Crystal	Space group	Case	Method	Remark	Result	measured
Ca2LaCu6	P6/mmm, No. 191	-	r2SCAN	-	K0 63 GPa	-
Sr2Pd4CuSi3	P-4m2	-	r2SCAN	-	real part of the dielectric constant at a wavelength of 633 nm -8.6; dielectric loss factor ε″ at 633 nm wavelength 10	-
Ba2BiInSe5	Cmc2_1, No. 36	-	r²SCAN + spin-orbit coupling	-	intrinsic conductivity normalised by the relaxation time τ at 900 K 0.0019 ×10¹⁸ per Ω m s	-
Ti3Ru2Cu	P4/mmm, No. 123	-	r2SCAN	-	a-axis length 3.065 Å; lattice constant c 9.178 Å	-
Sr3Ni3Si7	Amm2	-	r2SCAN	-	resistivity × MFP, worst axis 64.9 ×10⁻¹⁶ Ω m²	-
SrCa3Hf4O12	Pm, No. 6	-	r2SCAN	-	Fröhlich α (electrons) 2.78; polaron binding energy for electrons 206 meV; mean longitudinal optical phonon energy 71 meV	-
tetragonal BaWO4	-	Ba-site Sm (Sm_{Ba}), in the growth that favours it most	r²SCAN with HSE06 band edges	further charges may be stable	energy of formation for net charge +1 with the electron chemical potential at the VBM -3.96 eV	-
Mn6FeZnN2	P4/mmm, No. 123	-	r2SCAN	-	Vzz at the N nucleus -0.20 ×10²¹ V/m²; N-site field-gradient asymmetry parameter 0.00; N quadrupolar coupling constant CQ (absolute value) 0.099 MHz; highest zero-field quadrupole resonance frequency of the N nuclei 0.074 MHz	-
Y3ScTe6	R-3, No. 148	-	r²SCAN+rVV10	-	effective hole mass parallel to the ab plane 0.66 mₑ; c-axis hole mass mh,c 0.70 mₑ	-
MnCo3As4	P2/m, No. 10	-	r2SCAN	-	electron occupation of the 3d subshell per manganese atom 5.6; occupied Mn 3d band center relative to the Fermi level -3.40 eV; electron occupation of the 3d subshell per cobalt atom 7.9; occupied Co 3d band center relative to the Fermi level -2.15 eV; electron occupation of the 4s subshell per arsenic atom 1.7; occupied As 4s band center relative to the Fermi level -11.77 eV	-
Co7Ni2Ir	C2/m, No. 12	-	r²SCAN + spin-orbit coupling	-	magnetization due to electron spin 1.58 T	-
cubic Co2MnGa(100)/rhombohedral NaInS2(10-14) interface	-	-	r²SCAN+rVV10	this method failed a lab check: work of separation	work of separation 1.94 J/m²	-
MgHg2Se2S	Cmc2_1, No. 36	hole carriers	HSE06 + spin-orbit coupling	-	peak relaxation-time-normalized power factor at 300 K with S at least 100 μV K⁻¹ in absolute value 5.8 ×10¹⁰ W/(m K² s)	-
Y2CuAl	P4/mmm, No. 123	-	r2SCAN	metallic, and in good metals electrons carry most of the heat	bulk/shear modulus ratio 1.71; longitudinal speed of sound 4.96 km s⁻¹; sound velocity vT (shear mode) 2.84 km s⁻¹; average speed of sound 3.16 km s⁻¹; θD 334 K; lower limit of lattice thermal conductivity 0.75 W/m-K	-
Ni4GeSi3	P21/m	(001) surface, ending in Si over Ni, Ni, Si and Si and, on the other side, ending in Ge over Ni	r2SCAN	-	mean specific surface energy 1.65 J/m²; directionally averaged mean tensile surface stress f 0.8 N/m	-
Tb3Ni6Ga2	Im-3m, No. 229	-	r2SCAN	-	average QTAIM charge of Tb 1.28 e; average QTAIM charge of Ni -0.53 e; average QTAIM charge of Ga -0.30 e	-
Zr3NbC4	Pm-3m, No. 221	-	r2SCAN	-	total magnetic moment per atom 0.0 μ_B/atom	-
NaMnNpBr6	P-31c, No. 163	-	HSE06	-	max abs(m) in Mn atomic spheres 4.56 μB; max abs(m) in Np atomic spheres 3.77 μB	-
SbTe2Se6	C2/m, No. 12	-	r²SCAN+rVV10	-	distance between the nearest antimony and selenium atoms 2.80 Å; distance between the nearest tellurium and selenium atoms 2.80 Å	-
NaGd4S5	Immm	-	r2SCAN	-	ΔHf -2.2 eV atom⁻¹	-
ZnGeSe2	R3m, No. 160	-	r²SCAN+rVV10	-	elastic stiffness constant C11 86.7 GPa; elastic stiffness constant C12 41.3 GPa; elastic stiffness constant C13 28.0 GPa; elastic stiffness constant C33 73.2 GPa; elastic stiffness constant C44 19.3 GPa; elastic stiffness constant C14 2.2 GPa	-
Li2S	Pnma	-1.5% biaxial strain in the (100) plane	r2SCAN	-	frequency of the lowest Γ-point optical mode (negative values denote imaginary frequencies) 95.71 1/cm; mean electronic dielectric constant ε∞ 4.117; directionally averaged long-wavelength refractive index 2.029	-
Ba2PdBi2	C2/m, No. 12	-	r²SCAN+rVV10	-	400–700 nm absorption cross section per volume of a sphere in water in the small-particle limit 14 μm²/μm³; 700–1350 nm absorption cross section per volume of a sphere in water in the small-particle limit 7.1 μm²/μm³	-
Pu2Pt	Pnma	-	r2SCAN	-	size of the spin moment per plutonium atom with spin-orbit interaction included 4.93 μB; total spin magnetic moment with spin-orbit coupling 11.44 μB per formula unit	-
Ba3YNb2O9	P-3m1, No. 164	-	r2SCAN	-	DOS at EF 0.17 per eV per atom	-
BaSi(PO4)2	C2/m, No. 12	-	r2SCAN	-	K0 90 GPa	-
ZnAgSb	P4/nmm, No. 129	-	PET-OMat-S (machine-learned potential)	-	frequency of the lowest Γ-point optical mode (negative values denote imaginary frequencies) 33.89 1/cm	-
FeAl2TeO8	Cmmm, No. 65	-	r²SCAN+U	-	distance between the nearest iron and oxygen atoms 1.85 Å; distance between the nearest aluminum and oxygen atoms 1.86 Å; distance between the nearest tellurium and oxygen atoms 1.91 Å	-
CsRbV2N4	F-43m, No. 216	-	PBEsol	doubtful: two programs disagree under PBEsol	mean electronic dielectric constant ε∞ 15.58; directionally averaged long-wavelength refractive index 3.948	-
MgZn2O3	P-3m1, No. 164	-	r2SCAN	-	bulk/shear modulus ratio 2.13; longitudinal speed of sound 7.13 km s⁻¹; sound velocity vT (shear mode) 3.83 km s⁻¹; average speed of sound 4.28 km s⁻¹; θD 600 K; lower limit of lattice thermal conductivity 1.8 W/m-K	-
ScNbO4	C2/m, No. 12	(110) face, 3.7 Å film	HSE06	-	theoretical E_gap 5.7 eV	bulk ScNbO4 (monoclinic wolframite-type, P2/c): band gap = 4.8 eV (powder, UV-vis diffuse reflectance)
Lu4Zr3O12	P1, No. 1	interstitial Zr (Zr_{i})	r²SCAN with HSE06 band edges	-	zero-phonon transition energy for hole capture by the q = +3 defect 3.62 eV; dFC (hole capture, initial charge state +3) 1.07 eV; mean phonon energy of the q → q + 1 hole-capture transition with q = +3 62 meV; HR factor S, lower limit (h⁺ capture, charge state +3) 17.1; classical hole capture barrier (q = +3) 1.52 eV; luminescence band maximum for radiative capture of a hole by the defect with charge +3 2.55 eV	-